When a V(110) contact to monolayer phosphorene is calculated with r2SCAN+rVV10 (remark: the sheet didn't stay whole), the unrelaxed work of separation is 5.917 J/m², the spacing is 1.737 Å, the work function of the contact is 4.931 eV and the change of vacuum level on adding the sheet is -0.513 eV.
We ran r2SCAN+rVV10 on Rb2LiNbSe4 (space group Fddd, no. 70) and found that its theoretical least direct gap is 2.01 eV.
We ran PBEsol on CoNi5 (space group P-62m) and found that its elastic constant C13 is 140.8 GPa, its elastic constant C33 is 419.1 GPa, its elastic constant C44 is 71.36 GPa, its largest spin moment on one atom is 1.817 μB, its Poisson's ratio (Hill average) is 0.319 and its longitudinal speed of sound in a polycrystal is 6.196 km/s.
We ran r²SCAN on EuPdAl4Si2 (space group P4/mmm) and found that its site moments (Eu) is 6.81 μB.
When K2InPuCl8 (space group P2/m, no. 10) is calculated with r2SCAN+rVV10, the electron density of states mass is 12 m_e, the effective density of conduction states at 300 K is 1.1e+21 per cm³, the distance to the next conduction band of its spin is 0.20 eV, the distance to the conduction bottom of the other spin is 0.71 eV, the hole density of states mass is 20 m_e and the effective density of valence states at 300 K is 2.2e+21 per cm³.
We ran r2SCAN+rVV10 on CuSbTe2 (space group Pnma, no. 62) and found that its electrons per atom (filled shells, Cu 3d) is 9.8, its band centre from the valence band top (filled shells, Cu 3d) is -2.56 eV, its electrons per atom (filled shells, Sb 5s) is 1.9, its band centre from the valence band top (filled shells, Sb 5s) is -9.28 eV, its electrons per atom (filled shells, Sb 5p) is 2.8 and its band centre from the valence band top (filled shells, Sb 5p) is -3.78 eV.
When LaPdAl5 (space group P4/mmm, no. 123) is calculated with r²SCAN, the mean Bader charge (La) is 0.91 e, the mean Bader charge (Pd) is -3.52 e and the mean Bader charge (Al) is 0.52 e.
When the MoTe2/ZrSe3 vdW heterojunction is calculated with r2SCAN+rVV10, the binding energy is 17.16 meV/Å², the spacing is 3.694 Å and the interface dipole is -0.025 eV.
We ran HSE06 on a neutral La vacancy in BaCaLa (space group P4/nmm) (24-atom cell) and found that its density of states within about 0.4 eV of the Fermi level is 1.145 states/eV per atom.
We ran HSE06 + SOC on Ca3Al2Si2 (space group Immm, no. 71) and found that its undoped Seebeck coefficient (300 K) is 0 μV/K, its undoped Seebeck coefficient (600 K) is -1 μV/K and its undoped Seebeck coefficient (900 K) is -2 μV/K.
We ran r²SCAN on Hf2Ru3Ga2 (space group C2/m) and found that its wavelength (dip in reflectance) is 480 nm and its reflectance (dip in reflectance) is 47 %.
When AgScSnSeS2 (space group Cmcm, no. 63) is calculated with r²SCAN, the mean Bader charge (Ag) is 0.29 e, the mean Bader charge (Sc) is 1.87 e, the mean Bader charge (Sn) is 1.01 e, the mean Bader charge (Se) is -0.99 e and the mean Bader charge (S) is -1.09 e.
We ran r²SCAN on the (201) face of Cu7Ag (space group Cmmm, no. 65) (terminated by Cu7Ag over Cu7Ag) and found that its tensile surface stress averaged over directions is 1.7 N/m.
We ran r²SCAN on Sr3Ag3Sn (space group C2/m, no. 12) and found that its states at Fermi level with spin-orbit coupling is 0.44 per eV per atom.
We ran r2SCAN+rVV10 on (NH4)4(CO3)(HCO3)2·H2O (space group Fmm2) and found that its volume is 7.7 Å³ per atom. Experimentally, it has a volume of 8.10 Å³/atom (diffraction).
We ran r²SCAN on LaCo5P2 (space group Immm, no. 71) and found that its field gradient Vzz (La) is 5.39 ×10²¹ V/m², its field gradient's asymmetry (La) is 0.73, its quadrupole coupling size (La) is 26.8 MHz, its highest NQR line (La) is 5.43 MHz, its field gradient Vzz (P) is 3.22 ×10²¹ V/m² and its field gradient's asymmetry (P) is 0.88.
When CaZnSn (space group P6_3/mmc, no. 194) is calculated with r²SCAN, the bulk modulus is 47 GPa.
When Ba6Rh2Au (space group C2/m, no. 12) is calculated with r²SCAN, the states at the Fermi level per eV per atom of its element (Ba 5d) is 0.67, the states at the Fermi level per eV per atom of its element (Rh 4d) is 0.20 and the states at the Fermi level per eV per atom of its element (Au 5d) is 0.026.
We ran evGW@r2SCAN on Ti5Pt3Ni2Ge5 (space group C2, no. 5) (at 5 gigapascals) and found that its theoretical smallest direct gap is 1.227 eV.
When C13H20BNO2 (space group P-1, no. 2) is calculated with r2SCAN+rVV10, the electron density of states mass is 7.1 m_e, the effective density of conduction states at 300 K is 4.8e+20 per cm³, the distance to the next conduction band is 0.04 eV, the hole mass is 13 m_e, the hole density of states mass is 11 m_e and the effective density of valence states at 300 K is 8.8e+20 per cm³.
When Ti6FeTe2 (space group P-62m) is calculated with r²SCAN, the elastic constant (C11) is 208 GPa, the elastic constant (C12) is 102 GPa, the elastic constant (C13) is 72.5 GPa, the elastic constant (C33) is 171 GPa and the elastic constant (C44) is 76.7 GPa.
We ran r²SCAN on Sc3ZrPt4 (space group I4/mmm, no. 139) and found that its energy of formation is -1.22 eV per atom.
We ran TASK on Cs2MoF5 (space group P4/mmm, no. 123) (remark: not the ground state) and found that its net moment is 0.38 μB per atom.
When CuRuF6 (space group P-1) (at 600 K) is calculated with r²SCAN, the lattice thermal conductivity is 2.7 W/(m K), the isotopically pure lattice thermal conductivity is 2.7 W/(m K), the lattice thermal conductivity in 100 nm grains is 2.4 W/(m K), the lattice thermal diffusivity is 0.84 mm²/s, the isochoric heat capacity is 3.17 MJ/(m³ K) and the heat capacity weighted anharmonic linewidth percent of frequency is 6.6.